First-principles data

compound	symmetry	case	functional	remark	result	measured
CuBS2	Pna21	-	hybrid DFT (HSE06)	-	calculated min. direct gap 3.50 eV	CuBS2 (I-42d): band gap 3.61 eV (powder, UV-Vis diffuse reflectance)
Li2BeGeO4	I-4	-	DFT (r2SCAN)	-	mean atomic volume 9 Å3/atom	-
orthorhombic LaGaO3	Pnma	(012) surface plane	DFT (r2SCAN)	-	surface energy γ 1.3 J/m^2	-
BaZrO3	I4/mcm	-	DFT (r2SCAN)	-	total magnetic moment per atom 0.0 Bohr magnetons per atom	-
ZnC2PH6F	P2_1/c	-	hybrid DFT (HSE06)	-	calculated min. direct gap 4.11 eV	-
smithsonite (ZnCO3)	R-3c	-	DFT (PBEsol)	-	G_VRH 54.72 GPa; VRH Young's modulus 144.2 GPa; elastic modulus C11 257.1 GPa; elastic modulus C12 117.2 GPa; elastic modulus C13 82.35 GPa	-
InAlPSb	Pmm2	under uniaxial strain of -1% in the [001] direction	HSE06@PBE	-	calculated lowest direct bandgap 0.894 eV	-
WMo3O12	Amm2	freestanding sheet, 1 ML	rev-vdW-DF2	-	cleaving energy 0.3 J/m^2	-
chalcopyrite GaAlAs2	I-42d	-	SevenNet-0 (machine-learned potential)	-	mean atomic volume 24 Å3/atom	-
Y5Ni2Pb	Cmcm	-	DFT (r2SCAN)	-	formation energy -0.3 eV per atom	-
KSnAs	P63mc	-	r2SCAN+rVV10	-	static dielectric constant ε0 11	-
Na4IF3	Pm-3m	-	DFT (PBEsol)	-	average electron effective mass 0.45 m₀	-
Ca2ZnN2	I4/mmm	-	PBEsol+D3(BJ)	-	mean atomic volume 15 Å3/atom	volume 16.26 Å³/atom (diffraction)
LaHfO2N	I2_12_12_1	-	hybrid DFT (HSE06)	-	formation energy -2.9 eV per atom	-
ThMnSbN	P4/nmm	-	r2SCAN+rVV10, quasi-harmonic to first order	-	mean linear thermal expansion coefficient at 300 K from r2SCAN 9.3 10⁻⁶/K; linear thermal expansivity α averaged from 300 K to 1000 K using the r2SCAN meta-GGA 9.8 10⁻⁶/K; mode-averaged Grüneisen parameter at 300 K calculated with the r²SCAN functional 1.14	-
rock-salt HfC	Fm-3m	at 16 GPa	DFT (PBE)	without LO-TO splitting	maximum zone-center phonon frequency (no LO-TO splitting) 482 cm^-1	-
TiMo3	P4/mmm	-	DFT (PBEsol)	-	B0 237 GPa	-
Ga3SbTe2	P3m1	-	r2SCAN+rVV10	-	formation energy -0.3 eV per atom	-
Hf2Ge	I4/mcm	-	DFT (PBEsol)	-	ρλ along the c-axis 10.15 10⁻¹⁶ Ω m²	-
SrNiH3	Pm-3m	-	DFT (r2SCAN)	-	total magnetic moment per atom 0.0 Bohr magnetons per atom	-
NiAs-type VTe	-	-	r2SCAN+rVV10	-	total magnetic moment per atom 0.0 Bohr magnetons per atom	-
C	Fmmm	N substitutional, 1/48 substitution	SCAN	doubtful: the moment doesn't fit the electron count, so bands are partly filled on this k-mesh	total spin magnetic moment of the cell 0.774 Bohr magnetons; maximum site-projected spin moment 0.124 Bohr magnetons	-
NaLi3S2	Pn-3m	-	DFT (PBEsol)	-	B0 38 GPa	-
In3AsSe3	Pmm2	-	hybrid DFT (HSE06)	-	calculated band gap 1.0 eV	-
Hf3TcCl2	P4mm	-	r2SCAN, for the best-conducting or the mean polarisation	-	Epl of the lowest plasmon mode (best-conducting or average polarization) 21.39 eV	-
KAgBi2O4	C2/m	-	DFT (r2SCAN)	-	D_calc 6.61 g/cm³; decomposition energy ΔEd (compound minus competing phases) 29 meV/atom; cohesion energy 3.61 eV per atom	-
HfNbN	P3m1	-	PW91	-	formation energy -1.1 eV per atom	-
Ra3BaI8	Pm-3m	-	r2SCAN, of the electrons alone	-	optical birefringence 0.000; index of refraction 1.869	-
2H-BaMnO3	P6_3/mmc	under 1.5 GPa pressure	DFT (PBEsol)	not the ground state	lattice parameter a 5.638 angstrom; unit-cell edge length c 4.834 angstrom; D_calc 5.997 g/cm³; mean NN distance 2.083 angstrom; d_min(Ba–first shell) 2.824 angstrom; maximum distance from Ba to its first-shell neighbors 3.008 angstrom	BaMnO3 (hexagonal, P63/mmc) at ambient pressure: a = 5.699, c = 4.815 Å; BaMnO3 (β, hexagonal, P63/mmc) at ambient pressure: density 6.11 g/cm³ (X-ray density)
Tl3TaO4	P6_3/m	-	r2SCAN+rVV10	-	calculated band gap 1.9 eV	-
CdMnGa4S8	P-4	double counting: following, kelvin: 600	PBEsol+DMFT at 600 K, paramagnetic	-	PM-phase electronic gap within DMFT 2.7 eV; DMFT long-time local moment along one axis in the paramagnetic state, maximum over sites 4.8 Bohr magnetons; maximum instantaneous local moment along a single axis (DMFT) 4.79 Bohr magnetons	-
InAlN2	P3m1	(10-10) in-plane biaxial strain of -1.2%	HSE06@PBE	-	calculated band gap 2.1 eV	Al0.5In0.5N (alloy, wurtzite, P63mc): optical gap 2.56 eV (film, sputtered on sapphire, degenerate n-type 10^20-10^21 cm-3, Burstein-Moss shifted)